{"compound": "zincblende BP", "space_group": "F-43m, no. 216", "system": "at 10 GPa", "method": "r2SCAN", "atomic volume [Å³ per atom]": 11.0, "measured": "BP (F-43m) at ambient pressure: volume 11.77 Å³/atom (diffraction)"}
{"compound": "AgBr4Fe", "space_group": "I-4, no. 82", "method": "r²SCAN+rVV10", "maximum on-site magnetic moment [Bohr magnetons]": 3.75, "magnetization [T]": 0.00, "energy gain of the FM state over the most stable alternative spin configuration [meV per magnetic atom]": -12}